{"compound": "GaVO4", "space_group": "C2/m, No. 12", "system": "nitrogen on the oxygen site, 4i site, fractional coordinates 0.14, 0, 1.0, growth regime where this defect forms most readily", "method": "r²SCAN with HSE06 band edges", "formation energy with Fermi level at valence band top (charge 0) [eV]": 4.19, "formation energy with Fermi level at valence band top (charge -1) [eV]": 5.80}
{"compound": "CaMo6S8", "space_group": "R-3", "method": "r²SCAN", "permittivity at 633 nm (ε1)": 21, "permittivity at 633 nm (ε2)": 6.6}
{"compound": "Ag2CdZn3Ga2S8", "space_group": "P-4", "system": "temperature: 300", "method": "Boltzmann equation in PET-MAD, on a structure that the potential relaxed and DFT didn't", "share of the lattice thermal conductivity that is tunnelling between modes at 300 K by the Boltzmann equation in a learned potential [%]": 5.16, "share of the heat-carrying phonons' scattering that is by four-phonon collisions at 300 K by the Boltzmann equation in a learned potential [%]": 21.7, "free path beyond which half of the heat is carried at 300 K by the Boltzmann equation in a learned potential [nm]": 54.8, "lattice thermal conductivity along a at 300 K by the Boltzmann equation in a learned potential [W/(m K)]": 2.51, "lattice thermal conductivity along b at 300 K by the Boltzmann equation in a learned potential [W/(m K)]": 2.51, "lattice thermal conductivity along c at 300 K by the Boltzmann equation in a learned potential [W/(m K)]": 2.31}
{"compound": "rhombohedral Pt2Te3(0001) contact to trigonal Li2ZrF6(10-10)", "method": "r²SCAN+rVV10 with HSE06 band edges", "remark": "this method failed a lab check: a barrier's change between two metals on one substrate", "electron barrier [eV]": 2.99, "hole barrier [eV]": 5.99}
{"compound": "MnHfF6", "space_group": "R-3, No. 148", "system": "absolute temperature 300 K", "method": "r²SCAN+U", "lattice thermal conductivity (a) [W/(m K)]": 1.7, "lattice thermal conductivity (b) [W/(m K)]": 1.7, "lattice thermal conductivity (c) [W/(m K)]": 1.9}
{"compound": "Pd2P", "space_group": "Fm-3m, No. 225", "method": "LDA", "remark": "without LO-TO splitting", "highest zone-center phonon frequency [cm-1]": 281}
{"compound": "Zr6CN5", "space_group": "C2/m, No. 12", "method": "r²SCAN", "bulk modulus [GPa]": 255}
{"compound": "MgAu on 3C-SiC(001)", "method": "r²SCAN with HSE06 band edges", "remark": "this method failed its lab check", "electron barrier [eV]": 0.40, "hole barrier [eV]": 1.82}
{"compound": "IrS2", "space_group": "Pnma, No. 62", "method": "r²SCAN + SOC", "remark": "The undoped crystal's own electrons and holes change the coefficient by 10 μV/K or more up to 10¹⁸ per cm³ at 600 K and up to 10²⁰ at 900 K, and the second set's often at heavier doping and lower temperature too. Those values hang on the gap, and on giving electrons and holes the same relaxation time. r2SCAN usually makes a gap too narrow. HSE06 gives these bands a gap of 1.11 eV", "undoped Seebeck coefficient (600 K) [μV/K]": 123, "undoped Seebeck coefficient (900 K) [μV/K]": 101}
{"compound": "Ni3Se4O10Cl2", "space_group": "C2/m, No. 12", "method": "LDA+SOC", "remark": "not the ground state", "largest spin moment on one atom [μB]": 1.505, "largest orbital moment on one atom, in size [μB]": 0.194}
{"compound": "Y2PtSn4", "space_group": "Amm2", "method": "r²SCAN", "states at the Fermi level per eV per atom of its element (Y 4d)": 0.41, "states at the Fermi level per eV per atom of its element (Pt 5d)": 0.16, "states at the Fermi level per eV per atom of its element (Sn 5s)": 0.026, "states at the Fermi level per eV per atom of its element (Sn 5p)": 0.21}
{"compound": "K2Hg3Sn2S8", "space_group": "Aea2, No. 41", "method": "HSE06", "calculated least direct gap [eV]": 2.89, "calculated band gap with spin-orbit coupling [eV]": 2.13, "calculated least direct gap with spin-orbit coupling [eV]": 2.89, "lab value": "optical gap = 2.4 eV (at an unstated temperature)"}
{"compound": "La2Ni2O5", "space_group": "C2/c", "method": "HSE06", "sizes of the largest moments within atomic spheres (Ni) [μB]": 1.65}
{"compound": "CaPd4In2Ga", "space_group": "R-3m, No. 166", "method": "r²SCAN", "reflectance (450 nm) [%]": 42, "reflectance (550 nm) [%]": 48, "reflectance (633 nm) [%]": 66, "reflectance (650 nm) [%]": 69}
{"compound": "double perovskite Mn2FeSbO6", "method": "r²SCAN+U", "calculated least direct gap [eV]": 1.86, "calculated band gap with spin-orbit coupling [eV]": 1.80}
{"compound": "CsCrH2F6", "space_group": "C2/c, No. 15", "method": "r²SCAN+U+rVV10", "electron mass (at 7° from the normal to the ab plane) [m_e]": 9.4, "electron mass (along b) [m_e]": 36}